DFT results

According to PET-OMAD-S+D3(BJ) (machine-learned potential), AgCuIn2S2Te2 in C2 (remark: without LO-TO splitting) has a highest zone-center phonon of 301 cm-1. According to DFT (r2SCAN), ZnPdAu6 in I4/mmm (lattice parameters set to CdPdAu6 values) (remark: without LO-TO splitting) has a highest zone-center phonon of 159 cm-1. According to MACE-MPA-0+D3(BJ) (machine-learned potential), Cd6SeTe5 in R3 (remark: without LO-TO splitting) has a highest zone-center phonon of 167 cm-1. According to DFT (PBEsol), GaAl2Bi3 in P3m1 (remark: without LO-TO splitting) has a highest zone-center phonon of 292 cm-1. According to WC, ScInPbBr6 in P312 (remark: without LO-TO splitting) has a highest zone-center phonon of 225 cm-1. According to DFT (r2SCAN), Hf2TiRu3Fe3Sn3 in Imm2 (remark: without LO-TO splitting) has a highest zone-center phonon of 263 cm-1. According to PET-OMat-S (machine-learned potential), MnPt2Ni3 in Pmmm (remark: without LO-TO splitting) has a highest zone-center phonon of 243 cm-1. At the DFT (PBEsol) level, Fr2LuAgBr6 in Fm-3m (-0.75% uniaxial strain along [110]) (remark: without LO-TO splitting) shows a highest zone-center phonon of 185 cm-1. According to DFT (PBEsol), Ni7Cu2 in P-31m (remark: without LO-TO splitting) has a highest zone-center phonon of 279 cm-1. According to DFT (r2SCAN), Fe2C in I4/mcm (remark: without LO-TO splitting) has a highest zone-center phonon of 456 cm-1. At the DFT (r2SCAN) level, Zn2GeO4 in R-3 (remark: without LO-TO splitting) shows a highest zone-center phonon of 798 cm-1. In experiments on Zn2GeO4 (R-3), the highest zone-centre phonon is 802 cm⁻¹ (micro-Raman). According to optB88-vdW, B2 WMo (remark: without LO-TO splitting) has a highest zone-center phonon of 172 cm-1. At the DFT (r2SCAN) level, Mg5ZnN4 in Pmmn (remark: without LO-TO splitting) shows a highest zone-center phonon of 625 cm-1. According to DFT (PBEsol), Mg2ZnC3N6 in C2/m (at 4 GPa) (remark: without LO-TO splitting) has a highest zone-center phonon of 2125 cm-1. At the DFT (PBEsol) level, NbSb4 in C2/c (remark: without LO-TO splitting) shows a highest zone-center phonon of 233 cm-1. At the DFT (r2SCAN) level, MgCd2BeSe4 in Pm (lattice parameters set to MgCd2BeS4 values) (remark: without LO-TO splitting) shows a highest zone-center phonon of 557 cm-1. At the hybrid DFT (HSE06) level, Au2CdI4 in I-42m (remark: without LO-TO splitting) shows a highest zone-center phonon of 139 cm-1. At the MACE-MPA-0 (machine-learned potential) level, BaPt2Li4 in I4/mmm (remark: without LO-TO splitting) shows a highest zone-center phonon of 395 cm-1. At the DFT (r2SCAN) level, Si(CN2)2 in Pn-3m (remark: has imaginary modes; without LO-TO splitting) shows a highest zone-center phonon of 2460 cm-1. At the r²SCAN+rVV10 level, Cs2PdCl4 in P4/mmm (remark: without LO-TO splitting) shows a highest zone-center phonon of 315 cm-1. According to DFT (r2SCAN), K2ZnSi2O6 in C2221 (remark: without LO-TO splitting) has a highest zone-center phonon of 1041 cm-1. At the HSE06+D3 level, RbTaSI4 in C2 (lattice parameters set to RbTaSBr4 values) (remark: doubtful: it relaxed to a cell whose proportions differ from the given one's by over 8%; without LO-TO splitting) shows a highest zone-center phonon of 521 cm-1. At the DFT (r2SCAN) level, NiSi2P3 in Imm2 (remark: without LO-TO splitting) shows a highest zone-center phonon of 517 cm-1. According to hybrid DFT (HSE06), SrAuCuGe2 in I-4m2 (remark: without LO-TO splitting) has a highest zone-center phonon of 222 cm-1.